Simulation summary

## Cr₃MnRh₁₂ in #123
r2SCAN results
energy above the ground-state hull: 4 meV/atom
cohesive energy Ec: 5.10 eV/atom
DOS at EF: 1.05 per eV per atom
bare electronic specific heat coefficient γ: 39.5 mJ/(mol K²)
D_calc: 11.02 g/cm^3

## Pt₂NiAl in #123
r2SCAN results
energy above the ground-state hull: 0.0 meV/atom
cohesive energy Ec: 5.61 eV/atom
DOS at EF: 0.42 per eV per atom
bare electronic specific heat coefficient γ: 3.96 mJ/(mol K²)
D_calc: 14.59 g/cm^3
energy of formation including the spin-orbit interaction: -0.691 eV/atom

## Y2In2Al in C2/m
r2SCAN results
energy above the ground-state hull: 42 meV/atom
cohesive energy Ec: 3.89 eV/atom
DOS at EF: 0.62 per eV per atom
bare electronic specific heat coefficient γ: 7.35 mJ/(mol K²)
D_calc: 5.72 g/cm^3

## Hf₃Zr₃FeBi₂ in #189
r2SCAN results
energy above the ground-state hull: 0.0 meV/atom
cohesive energy Ec: 5.36 eV/atom
DOS at EF: 0.52 per eV per atom
bare electronic specific heat coefficient γ: 11.07 mJ/(mol K²)
D_calc: 10.81 g/cm^3
energy of formation including the spin-orbit interaction: -0.300 eV/atom

## NbMoTe₄ in #6
r²SCAN+rVV10 results
energy above the ground-state hull: 10 meV/atom
cohesive energy Ec: 4.21 eV/atom
DOS at EF: 0.16 per eV per atom
bare electronic specific heat coefficient γ: 2.28 mJ/(mol K²)
D_calc: 7.39 g/cm^3
energy of formation including the spin-orbit interaction: -0.411 eV/atom

## Cs3NaCd2F9 in P-3m1
r2SCAN results
energy above the ground-state hull: 2 meV/atom
cohesive energy Ec: 3.50 eV/atom
DOS at EF: 0.23 per eV per atom
bare electronic specific heat coefficient γ: 8.1 mJ/(mol K²)
D_calc: 5.11 g/cm^3

## HfNi6Al in P4/mmm
r2SCAN results
energy above the ground-state hull: 7 meV/atom
cohesive energy Ec: 5.19 eV/atom
DOS at EF: 0.52 per eV per atom
bare electronic specific heat coefficient γ: 9.84 mJ/(mol K²)
D_calc: 9.85 g/cm^3
energy of formation including the spin-orbit interaction: -0.458 eV/atom

## Pd₆AgZn₂ in #69
r2SCAN results
energy above the ground-state hull: 39 meV/atom
cohesive energy Ec: 3.68 eV/atom
DOS at EF: 0.42 per eV per atom
bare electronic specific heat coefficient γ: 9.00 mJ/(mol K²)
D_calc: 10.96 g/cm^3

## TiTa₂S₆ in #12
r²SCAN+rVV10 results
energy above the ground-state hull: 15 meV/atom
cohesive energy Ec: 5.75 eV/atom
DOS at EF: 0.41 per eV per atom
bare electronic specific heat coefficient γ: 8.73 mJ/(mol K²)
D_calc: 5.59 g/cm^3
energy of formation including the spin-orbit interaction: -1.297 eV/atom

## AuSn5Se4 in I4/mmm
r²SCAN+rVV10 results
energy above the ground-state hull: 57 meV/atom
cohesive energy Ec: 3.55 eV/atom
DOS at EF: 0.21 per eV per atom
bare electronic specific heat coefficient γ: 5.0 mJ/(mol K²)
D_calc: 7.17 g/cm^3
energy of formation including the spin-orbit interaction: -0.345 eV/atom

## Zr5RhSb3 in P63/mcm
r2SCAN results
energy above the ground-state hull: 47 meV/atom
cohesive energy Ec: 5.44 eV/atom
DOS at EF: 0.87 per eV per atom
bare electronic specific heat coefficient γ: 18.45 mJ/(mol K²)
D_calc: 8.05 g/cm^3
energy of formation including the spin-orbit interaction: -0.827 eV/atom

## MgHf₂Zn₂ in #127
r2SCAN results
energy above the ground-state hull: 58 meV/atom
cohesive energy Ec: 3.61 eV/atom
DOS at EF: 0.67 per eV per atom
bare electronic specific heat coefficient γ: 7.95 mJ/(mol K²)
D_calc: 9.18 g/cm^3
energy of formation including the spin-orbit interaction: -0.139 eV/atom

## niobium(IV) telluride (NbTe2) in #166
r²SCAN+rVV10 results
energy above the ground-state hull: 0.0 meV/atom
cohesive energy Ec: 4.47 eV/atom
DOS at EF: 0.38 per eV per atom
bare electronic specific heat coefficient γ: 2.67 mJ/(mol K²)
D_calc: 7.01 g/cm^3
energy of formation including the spin-orbit interaction: -0.538 eV/atom
experimental value: density = 7.62 g/cm³ (rhombohedral, distorted octahedral); NbTe2 (C2/m): Sommerfeld coefficient = 3 mJ/(mol K²)

## Sr₂CaAg₃Bi₄ in #115
r²SCAN+rVV10 results
energy above the ground-state hull: 84 meV/atom
cohesive energy Ec: 3.12 eV/atom
DOS at EF: 0.14 per eV per atom
bare electronic specific heat coefficient γ: 3.2 mJ/(mol K²)
D_calc: 7.71 g/cm^3
energy of formation including the spin-orbit interaction: -0.518 eV/atom

## TbScSb in P4/nmm
r²SCAN+rVV10 results
energy above the ground-state hull: 0.0 meV/atom
DOS at EF: 0.65 per eV per atom
bare electronic specific heat coefficient γ: 4.56 mJ/(mol K²)
D_calc: 7.09 g/cm^3
total mag. moment w/o 4f contribution: 0.31 μB per formula unit

## Y₃Rh₄In₄ in #71
r2SCAN results
energy above the ground-state hull: 98 meV/atom
cohesive energy Ec: 4.66 eV/atom
DOS at EF: 0.50 per eV per atom
bare electronic specific heat coefficient γ: 13.1 mJ/(mol K²)
D_calc: 8.16 g/cm^3

## Mg₄Pt₅Cu in #123
r2SCAN results
energy above the ground-state hull: 20 meV/atom
cohesive energy Ec: 4.68 eV/atom
DOS at EF: 0.26 per eV per atom
bare electronic specific heat coefficient γ: 6.1 mJ/(mol K²)
D_calc: 12.56 g/cm^3
energy of formation including the spin-orbit interaction: -0.725 eV/atom

## Co₃RhTe₈ in #12
r²SCAN+rVV10 results
energy above the ground-state hull: 29 meV/atom
cohesive energy Ec: 3.64 eV/atom
DOS at EF: 0.44 per eV per atom
bare electronic specific heat coefficient γ: 12.6 mJ/(mol K²)
D_calc: 7.86 g/cm^3
energy of formation including the spin-orbit interaction: -0.237 eV/atom

## ScHfNi₂ in #225
r2SCAN results
energy above the ground-state hull: 54 meV/atom
cohesive energy Ec: 5.35 eV/atom
DOS at EF: 0.75 per eV per atom
bare electronic specific heat coefficient γ: 7.04 mJ/(mol K²)
D_calc: 9.03 g/cm^3
energy of formation including the spin-orbit interaction: -0.435 eV/atom

## Ga5Al2 in P4/mbm
r2SCAN results
energy above the ground-state hull: 94 meV/atom
cohesive energy Ec: 2.96 eV/atom
DOS at EF: 0.34 per eV per atom
bare electronic specific heat coefficient γ: 5.60 mJ/(mol K²)
D_calc: 5.49 g/cm^3

## In2Bi in Immm
r²SCAN+rVV10 results
energy above the ground-state hull: 44 meV/atom
cohesive energy Ec: 2.60 eV/atom
DOS at EF: 0.50 per eV per atom
bare electronic specific heat coefficient γ: 3.57 mJ/(mol K²)
D_calc: 8.45 g/cm^3
energy of formation including the spin-orbit interaction: 0.016 eV/atom
experimental value: In2Bi (P63/mmc): Sommerfeld coefficient = 10.62 mJ/(mol K²) (at a low temperature, by relaxation calorimetry, on a polycrystal)

## Ca₂NiCu₃Ge₄ in #115
r2SCAN results
energy above the ground-state hull: 53 meV/atom
cohesive energy Ec: 4.00 eV/atom
DOS at EF: 0.46 per eV per atom
bare electronic specific heat coefficient γ: 10.8 mJ/(mol K²)
D_calc: 6.05 g/cm^3

## ZnGa₆Al in #12
r2SCAN results
energy above the ground-state hull: 94 meV/atom
cohesive energy Ec: 2.67 eV/atom
DOS at EF: 0.33 per eV per atom
bare electronic specific heat coefficient γ: 6.24 mJ/(mol K²)
D_calc: 5.93 g/cm^3

## HfZn5 in P-62m
r2SCAN results
energy above the ground-state hull: 87 meV/atom
cohesive energy Ec: 2.39 eV/atom
DOS at EF: 0.32 per eV per atom
bare electronic specific heat coefficient γ: 4.56 mJ/(mol K²)
D_calc: 9.22 g/cm^3
energy of formation including the spin-orbit interaction: -0.102 eV/atom

## Au₂SnBi in #166
r2SCAN results
energy above the ground-state hull: 37 meV/atom
cohesive energy Ec: 3.13 eV/atom
DOS at EF: 0.43 per eV per atom
bare electronic specific heat coefficient γ: 4.04 mJ/(mol K²)
D_calc: 12.39 g/cm^3
energy of formation including the spin-orbit interaction: -0.016 eV/atom

## Fr3Rb2(O2)4 in C2/m
r²SCAN+rVV10 results
energy above the ground-state hull: 44 meV/atom
DOS at EF: 0.62 per eV per atom
bare electronic specific heat coefficient γ: 18.8 mJ/(mol K²)
D_calc: 5.02 g/cm^3
energy of formation including the spin-orbit interaction: -0.988 eV/atom

## ScTi₂ in #189
r2SCAN results
energy above the ground-state hull: 81 meV/atom
cohesive energy Ec: 4.38 eV/atom
DOS at EF: 0.69 per eV per atom
bare electronic specific heat coefficient γ: 4.89 mJ/(mol K²)
D_calc: 3.96 g/cm^3

## LuNiH₄ in #63
r2SCAN results
energy above the ground-state hull: 0.0 meV/atom
cohesive energy Ec: 3.55 eV/atom
DOS at EF: 0.13 per eV per atom
bare electronic specific heat coefficient γ: 1.86 mJ/(mol K²)
D_calc: 8.59 g/cm^3

## Ti₆WIn in #166
r2SCAN results
energy above the ground-state hull: 14 meV/atom
cohesive energy Ec: 4.91 eV/atom
DOS at EF: 0.83 per eV per atom
bare electronic specific heat coefficient γ: 15.68 mJ/(mol K²)
D_calc: 6.88 g/cm^3
energy of formation including the spin-orbit interaction: -0.094 eV/atom

## Ca2AgGa2 in P4/mbm
r2SCAN results
energy above the ground-state hull: 94 meV/atom
cohesive energy Ec: 2.94 eV/atom
DOS at EF: 0.43 per eV per atom
bare electronic specific heat coefficient γ: 5.05 mJ/(mol K²)
D_calc: 4.64 g/cm^3

## white tin (elemental tin) (Sn)
r2SCAN results
energy above the ground-state hull: 126 meV/atom
cohesive energy Ec: 3.13 eV/atom
DOS at EF: 0.44 per eV per atom
bare electronic specific heat coefficient γ: 1.03 mJ/(mol K²)
D_calc: 7.15 g/cm^3
energy of formation including the spin-orbit interaction: 0.128 eV/atom
experimental value: cohesive energy = 3.12 eV per atom (sublimation energy), Sommerfeld coefficient = 1.74 mJ/(mol K²), density = 7.3 g/cm³ (white tin, 293 K); Sn (grey, Fd-3m): formation enthalpy = -2.1 kJ/mol (298 K)

## Mo2Mn3Si in P63/mmc
r2SCAN results
energy above the ground-state hull: 54 meV/atom
cohesive energy Ec: 4.42 eV/atom
DOS at EF: 0.75 per eV per atom
bare electronic specific heat coefficient γ: 10.62 mJ/(mol K²)
D_calc: 8.22 g/cm^3